SnSi3 (space group P-3m1), +1.5% uniaxial strain along [0001] by PBE0 => calculated smallest direct gap 1.337 eV
ScCsS2 (space group P6_3/mmc, no. 194) by HSE06 => calculated smallest direct gap 3.502 eV
gahnite (Al2ZnO4), under biaxial strain of +1.2% in the (111) plane by r2SCANh => calculated smallest direct gap 5.440 eV
ZnHg3STe3 (space group R3m, no. 160), +1.8% [11-20]/[0001] shear strain by PBEsol (remark: doubtful: the gap is so narrow that the bands may be crossed or inverted) => calculated smallest direct gap 0.052 eV
HgCdSe2 (space group Cm, no. 8) by B3PW91 => calculated smallest direct gap 0.907 eV
SnMgCl6 (space group R-3, no. 148) by r2SCAN => calculated smallest direct gap 2.862 eV
GaSc2N3 (space group I4/mmm, no. 139), under 6 GPa pressure by HLE16 => calculated smallest direct gap 0.818 eV
NbLaCa2O6 (space group I4/m, no. 87) by MN12-SX => calculated smallest direct gap 4.898 eV
C6H10N2O4 (space group Ibam, no. 72), under 1.5 GPa pressure by HSE06+D3(BJ) => calculated smallest direct gap 2.457 eV
Sn3TiS8 (space group P3m1, no. 156), +1% [1-100] uniaxial strain by MVS => calculated smallest direct gap 0.884 eV
Sn3Ti2SSe9 (space group P3m1), on the lattice of Sn3Zr2SSe9 by r2SCAN+rVV10 => calculated smallest direct gap 0.434 eV
GaIn2YN4 (space group P3m1, no. 156) by TPSSh => calculated smallest direct gap 1.216 eV
C30H12O4 (space group P-1, no. 2), under 4 GPa pressure by r2SCAN+D3(BJ) (remark: doubtful: the cell isn't fully relaxed) => calculated smallest direct gap 1.369 eV; vs measured: C30H12O4 (P-1): optical gap 2.2 eV (film, UV-vis absorption onset)
Ca3BaS4 (space group Cmmm, no. 65), +4.5% [001]/[100] shear strain by mTASK => calculated smallest direct gap 4.048 eV
PbSr3S4 (space group P4/mmm, no. 123) by PBEsol => calculated smallest direct gap 1.301 eV
GaAu2LaO4 (space group C2/m, no. 12) by GW (G0W0@r2SCAN) => calculated smallest direct gap 2.284 eV